Experimental results

- Y3Al5O12 (Ia-3d, 160 atoms per cell): unit cell volume (lab-measured) 1732 Å³
- NdSF (P4/nmm, Z = 2, single crystal, 293 K, single-crystal X-ray diffraction): unit cell volume (lab-measured) 107.3 Å³
- CsBaFe3F12 (C2/c, 136 atoms per cell, 130 K, diffraction): unit cell volume (lab-measured) 2133 Å³
- Fe3PH6PbSO14 (R3m, hexagonal axes, 78 atoms per cell, diffraction): unit cell volume (lab-measured) 772 Å³
- CsClO4 (cubic, F-43m, 24 atoms per cell, high-temperature phase, above 220 C): unit cell volume (lab-measured) 506.3 Å³
- Ta (A15 (beta-W type), Pm-3n, 8 atoms per cell, 293 K, powder X-ray diffraction): unit cell volume (lab-measured) 148.5 Å³
- RuSi (Pm-3m, Z = 1, powder): unit cell volume (lab-measured) 24.71 Å³
- PuAs (Fm-3m, 8 atoms per cell, quoted from Gorum): unit cell volume (lab-measured) 200.7 Å³
- Cs2OsBr6 (Fm-3m, Z = 4, single crystal, 250 K, single-crystal X-ray diffraction): unit cell volume (lab-measured) 1206 Å³
- FeSe2 (pyrite, Pa-3, Z = 4, single crystal, synthesised at 65 kbar, up to 0.05 Se deficiency per formula unit): unit cell volume (lab-measured) 193.7 Å³
- Re3Se4Br (P21/c, Z = 4, diffraction): unit cell volume (lab-measured) 785.6 Å³
- VCo2Sn (Fm-3m, Z = 4, diffraction): unit cell volume (lab-measured) 213.8 Å³
- KTlO (C2/m, Z = 4, diffraction): unit cell volume (lab-measured) 280.9 Å³
- LiAlAg2 (Fm-3m, Z = 4, diffraction): unit cell volume (lab-measured) 251.9 Å³
- Sc2BeIr5B2 (P4/mbm, 20 atoms per cell, X-ray diffraction): unit cell volume (lab-measured) 255 Å³
- NaCl (Fm-3m, 8 atoms per cell): unit cell volume (lab-measured) 179.4 Å³